DFT results

* LiAlH4 (space group I-4): r²SCAN+rVV10 cell volume per atom 14 Å³/atom; vs measured: LiAlH4 (P21/c): volume 11.47 Å³/atom (diffraction)
* orthorhombic K2PtAs2 (space group Cmcm): DFT-r2SCAN computed energy gap 0.4 eV
* NiAs-type chromous sulfide: r²SCAN+rVV10 largest atom-resolved magnetic moment 3.32 μ_B, volume magnetization μ0M 0.00 T, magnitude of the spin polarization at the Fermi level 0.0 %, energy advantage of parallel spin alignment over the best alternative arrangement -96.8 meV per magnetic atom; vs measured: CrS (C2/c): ordered moment 3.4 μB (for Cr, 77 K)
* hexagonal LuRu3SiB (space group P6/mmm): DFT-r2SCAN net spin moment 0.0 μB per atom
* TiAgAl2 (space group P4/mmm): DFT-PBE electronic DOS in a window of about ±0.2 eV centered on the Fermi energy 0.495 states/eV per atom, average electron speed at the Fermi level 4.530 10⁵ m/s, isotropically averaged Drude plasma energy 4.285 eV, ωp (basal plane) 3.891 eV, Drude ħω_p (c-axis component) 4.981 eV, direction-averaged ρλ 14.43 10⁻¹⁶ Ω m²
* TlTaF6 (space group R-3): HSE06, of the electrons alone, at long wavelengths n_max − n_min 0.012, n 1.495
* orthorhombic FeSeO4 (ferrous selenate) (space group Cmcm): DFT-PBEsol (remark: not the ground state) minimum optical phonon frequency ω_min at the Γ point (imaginary modes negative) -40.73 cm-1
* rhombohedral LiU2O6 (space group R3): r²SCAN+U E_form -3.1 eV per atom
* monoclinic CdMgCl4 (space group C2/m), 2D sheet, 5 layers: r²SCAN+D3(BJ)-ATM cleaving energy 0.2 J m-2
* cubic cadmium(II) selenide (space group F-43m): WC me* 0.04 m_0; vs measured: CdSe (F-43m): electron mass 0.119 m_e (film, doped, 10.5 nm, 4.2 K, cyclotron resonance)
* rhombohedral Ac2OsTe (space group R-3m): DFT-r2SCAN cell volume per atom 34 Å³/atom
* PbBrF (space group P4/nmm): DFT-r2SCAN DOS effective mass of electrons mde 0.42 m_0, effective electron mass mn* in the direction of lowest mass 0.33 m_0, m*e along the heaviest axis 0.49 m_0, energy separation to the next conduction band at the CBM 1.69 eV, valence-band DOS effective mass 1.07 m_0, mh* along the lightest direction 1.07 m_0
* GdCo3Si2 (space group P6/mmm): DFT-r2SCAN net spin moment 1.2 μB per atom
* wurtzite gallium mononitride (space group P6_3mc), -1% uniaxial strain along [0001]: DFT-PBEsol minimum optical phonon frequency ω_min at the Γ point (imaginary modes negative) 138.4 cm-1, direction-averaged lattice contribution to the thermal conductivity at 300 K 228.6 W/(m·K), κ_lat ⊥ c at 300 K 228.2 W/(m·K), lattice thermal conductivity in the c direction at 300 K 229.3 W/(m·K), κl,avg (300 K, no isotope scattering) 310.7 W/(m·K); vs measured: GaN (P63mc): thermal conductivity 2 W/(cm K) (single crystal, 1e+18 carriers per cm³, in the basal plane, 298 K, n-type, laser flash); unstrained GaN (P63mc): thermal conductivity 2 W/(cm K) (approximate); unstrained GaN (wurtzite, P63mc): thermal conductivity 225 W/(m K) (along c, low defect density, natural isotopes)
* InGaSSe (space group P-6m2): optB88-vdW mh* (harmonic average over directions) 0.339 m_0
* monoclinic ZnI2O6 (space group P2_1): HSE06@PBE computed largest gap near EF 4.749 eV, computed HOMO-LUMO gap 4.749 eV; vs measured: band gap 3.9 eV (powder, optical absorption edge)
* monoclinic Na5Li4Ta3S12 (space group P2/c): DFT-r2SCAN static dielectric constant ε0 18
* w-boron nitride (space group P6_3mc): DFT (LDA) mh* (harmonic average over directions) 0.702 m_0
* monoclinic WAs2 (tungsten diarsenide) (space group C2/m): r²SCAN+rVV10 cell volume per atom 17 Å³/atom
* Sc3PtGa3Ge2 (space group P-62m): DFT-r2SCAN cell volume per atom 17 Å³/atom
* tetragonal AgAl3 (space group I4/mmm): DFT-PBEsol θD from elastic constants 306.9 K
* antifluorite dirubidium selenide (space group Fm-3m): DFT (LDA) polycrystalline Poisson's ratio ν (Hill average) 0.327, polycrystalline longitudinal sound velocity 2.822 km s⁻¹, vt (polycrystal) 1.432 km s⁻¹, θD from elastic constants 140.4 K
* Ca2GaSi3 (space group R3m): DFT-r2SCAN energy relative to competing phases 35 meV per atom
* tetragonal Ga2Te5 (digallium pentatelluride) (space group I4/m), neutral tellurium vacancy (V_Te) (3-fold site), 28-atom cell, Te-rich: SevenNet-0 (machine-learned potential) ΔEf 1.3 eV
* tetragonal KAg2SbTe4 (100) surface (space group I-42m), 7.3 Å film: RPBE computed minimum direct energy gap 0.468 eV
* tetragonal TiSi2C3 (space group I-4m2), -1% biaxial strain in the (001) plane: DFT-PBEsol minimum optical phonon frequency ω_min at the Γ point (imaginary modes negative) 203.8 cm-1, direction-averaged lattice contribution to the thermal conductivity at 300 K 97.23 W/(m·K), κ_lat ⊥ c at 300 K 122.2 W/(m·K), κl,avg (300 K, no isotope scattering) 106.5 W/(m·K)
* orthorhombic Cs2La2CoS5 (space group Cmcm): r²SCAN+rVV10 E_form -1.8 eV per atom
* bytízite (Cu3SbSe3): r²SCAN+rVV10 net spin moment 0.0 μB per atom
* tetragonal Mg5Mn2O7 (space group I4/mmm), double counting: following, kelvin: 600: PBEsol+DMFT at 600 K DMFT magnetic-ion character of the band-edge states (lesser of the two edge values, 0 if there is no gap or a broad band defines it) 0.0 %
* orthorhombic BiRhO3 (space group Pnma): G0W0@r²SCAN (with r²SCAN's spin-orbit coupling added) computed minimum direct band gap (G0W0+SOC) 1.45 eV, computed offset of the smallest direct gap above the band gap in G0W0 with SOC 0.26 eV
* Sb6O13 (space group Imm2): DFT-r2SCAN D_calc 5.69 g/cm^3, energy relative to competing phases 55 meV per atom, cohesive energy 4.16 eV per atom
* orthorhombic RbNaHfO3 (space group Cmcm): DFT-HSE06 computed min. direct gap 5.41 eV